First-principles data

PET-OMAD-S (machine-learned potential) predicts that Ga2 Li1 Pd1 (space group Fm-3m, #225) (on the lattice of LiPdAl2) (remark: without LO-TO splitting) has a highest phonon wavenumber at q = 0 (without LO–TO splitting) of 360 cm^-1.
PBE predicts that Al2 Pt1 Rh1 (space group P4/mmm, #123) (remark: without LO-TO splitting) has a highest phonon wavenumber at q = 0 (without LO–TO splitting) of 373 cm^-1.
PET-MAD-S 1.6 (machine-learned potential) predicts that Nb1 W3 (space group Pm-3m, #221) (remark: without LO-TO splitting) has a highest phonon wavenumber at q = 0 (without LO–TO splitting) of 258 cm^-1.
PBEsol predicts that Mg1 S1 Se1 Zn1 (space group P3m1, #156) (at 6 GPa) (remark: without LO-TO splitting) has a highest phonon wavenumber at q = 0 (without LO–TO splitting) of 397 cm^-1.
PET-OMAD-S (machine-learned potential) gives SrZn5 (space group P6/mmm) (remark: without LO-TO splitting) a highest phonon wavenumber at q = 0 (without LO–TO splitting) of 213 cm^-1.
MACE-MPA-0 (machine-learned potential) gives A15 V3Sn (remark: without LO-TO splitting) a highest phonon wavenumber at q = 0 (without LO–TO splitting) of 201 cm^-1.
HSE06 predicts that albite NaAlSi3O8 (remark: without LO-TO splitting) has a highest phonon wavenumber at q = 0 (without LO–TO splitting) of 1172 cm^-1.
PBEsol predicts that NiAs-type SnCu (space group P6_3/mmc, #194) (at 6 GPa) (remark: without LO-TO splitting) has a highest phonon wavenumber at q = 0 (without LO–TO splitting) of 268 cm^-1.
EAM (force field) predicts that Ta2PtAl5 (space group P4/mmm) (remark: doubtful: it relaxed to a cell whose proportions differ from the given one's by over 8%; without LO-TO splitting) has a highest phonon wavenumber at q = 0 (without LO–TO splitting) of 299 cm^-1.
r2SCAN predicts that I2 K1 Na1 O6 (space group P2_1, #4) (remark: without LO-TO splitting) has a highest phonon wavenumber at q = 0 (without LO–TO splitting) of 806 cm^-1.
PBEsol predicts that Bi2 O6 Sr1 (space group P-31m, #162) (remark: without LO-TO splitting) has a highest phonon wavenumber at q = 0 (without LO–TO splitting) of 559 cm^-1.
r2SCAN predicts that YTiNbO6 (space group P212121) (remark: without LO-TO splitting) has a highest phonon wavenumber at q = 0 (without LO–TO splitting) of 861 cm^-1.
PBE+D3 predicts that wurtzite boron monophosphide (space group P6_3mc, #186) (+2% biaxial strain in the (0001) plane) (remark: without LO-TO splitting) has a highest phonon wavenumber at q = 0 (without LO–TO splitting) of 796 cm^-1. Experiment gives unstrained BP (zinc blende, F-43m) a highest zone-centre phonon of 794 cm⁻¹ (300 K, Raman scattering).
PBEsol gives CaCu5-type LaCu5 (remark: without LO-TO splitting) a highest phonon wavenumber at q = 0 (without LO–TO splitting) of 248 cm^-1.
PET-OMAD-S (machine-learned potential) predicts that AlB2-type NbB2 (space group P6/mmm) (remark: without LO-TO splitting) has a highest phonon wavenumber at q = 0 (without LO–TO splitting) of 764 cm^-1.
revTPSS predicts that aluminium nitride (AlN) (at 8 GPa) (remark: without LO-TO splitting) has a highest phonon wavenumber at q = 0 (without LO–TO splitting) of 746 cm^-1. Experiment gives AlN (F-43m) a highest zone-centre phonon of 646 cm⁻¹ (film, infrared spectroscopic ellipsometry).